Computed values

We ran DFT-r2SCAN on orthorhombic Sr₂MgAu₂Zn [No. 72] and found that its elastic shear modulus is 14.8 GPa, its modulus of elasticity is 40.0 GPa, its Poisson's ratio is 0.35, its mass per unit volume is 7.14 g cm⁻³, its hydrostatic bulk modulus is 45.6 GPa and its Ranganathan–Ostoja-Starzewski anisotropy index is 0.86. When orthorhombic YbPtZn [No. 62] is calculated with DFT-r2SCAN, the elastic shear modulus is 32.2 GPa, the modulus of elasticity is 87.3 GPa, the Poisson's ratio is 0.36, the mass per unit volume is 12.6 g cm⁻³, the hydrostatic bulk modulus is 100 GPa and the Ranganathan–Ostoja-Starzewski anisotropy index is 0.83. When tetragonal SrVO₃ [No. 140] is calculated with r2SCAN+U, the elastic shear modulus is 95.7 GPa, the modulus of elasticity is 243 GPa, the Poisson's ratio is 0.27, the mass per unit volume is 5.39 g cm⁻³, the hydrostatic bulk modulus is 173 GPa and the Ranganathan–Ostoja-Starzewski anisotropy index is 0.13. Experimentally, SrVO3 (Pm-3m) has a shear modulus of 90 GPa and a Young's modulus of 224 GPa. We ran DFT-r2SCAN on monoclinic Pd₄Pt₂Au [No. 12] and found that its elastic shear modulus is 46.6 GPa, its modulus of elasticity is 129 GPa, its Poisson's ratio is 0.39, its mass per unit volume is 15.6 g cm⁻³, its hydrostatic bulk modulus is 194 GPa and its Ranganathan–Ostoja-Starzewski anisotropy index is 1.5. When TiW2Si6 [C222] is calculated with DFT-r2SCAN, the elastic shear modulus is 162 GPa, the modulus of elasticity is 385 GPa, the Poisson's ratio is 0.19, the mass per unit volume is 7.98 g cm⁻³, the hydrostatic bulk modulus is 204 GPa and the Ranganathan–Ostoja-Starzewski anisotropy index is 0.04. We ran r2SCAN+rVV10 on monoclinic ZrTaS₄ [No. 12] and found that its elastic shear modulus is 30.8 GPa, its modulus of elasticity is 74.8 GPa, its Poisson's ratio is 0.21, its mass per unit volume is 5.28 g cm⁻³, its hydrostatic bulk modulus is 34.3 GPa and its Ranganathan–Ostoja-Starzewski anisotropy index is 4.5. We ran DFT-r2SCAN on tetragonal Ta₆MnRu [No. 139] and found that its elastic shear modulus is 96.3 GPa, its modulus of elasticity is 254 GPa, its Poisson's ratio is 0.32, its mass per unit volume is 15.6 g cm⁻³, its hydrostatic bulk modulus is 230 GPa and its Ranganathan–Ostoja-Starzewski anisotropy index is 0.05. We ran DFT-r2SCAN on monoclinic BaY₂Ge₃O₁₀ [No. 11] and found that its elastic shear modulus is 36.1 GPa, its modulus of elasticity is 96.1 GPa, its Poisson's ratio is 0.33, its mass per unit volume is 4.93 g cm⁻³, its hydrostatic bulk modulus is 93.1 GPa and its Ranganathan–Ostoja-Starzewski anisotropy index is 1.3. We ran DFT-r2SCAN on Sm2Cu2Cd [P4/mbm] and found that its elastic shear modulus is 18 GPa and its modulus of elasticity is 51 GPa. When BaPdSn2Si [I4mm] is calculated with DFT-r2SCAN, the elastic shear modulus is 36.3 GPa, the modulus of elasticity is 92.7 GPa, the Poisson's ratio is 0.28, the mass per unit volume is 6.89 g cm⁻³, the hydrostatic bulk modulus is 68.9 GPa and the Ranganathan–Ostoja-Starzewski anisotropy index is 0.11. We ran DFT-r2SCAN on CrB-type YCo [No. 63] and found that its elastic shear modulus is 30.6 GPa, its modulus of elasticity is 80.0 GPa, its Poisson's ratio is 0.31, its mass per unit volume is 5.87 g cm⁻³, its hydrostatic bulk modulus is 67.9 GPa and its Ranganathan–Ostoja-Starzewski anisotropy index is 0.67. We ran DFT-r2SCAN on hexagonal Zr₁₀Si₃Sb₃ [No. 189] and found that its elastic shear modulus is 50.6 GPa, its modulus of elasticity is 133 GPa, its Poisson's ratio is 0.32, its mass per unit volume is 6.77 g cm⁻³, its hydrostatic bulk modulus is 121 GPa and its Ranganathan–Ostoja-Starzewski anisotropy index is 0.59.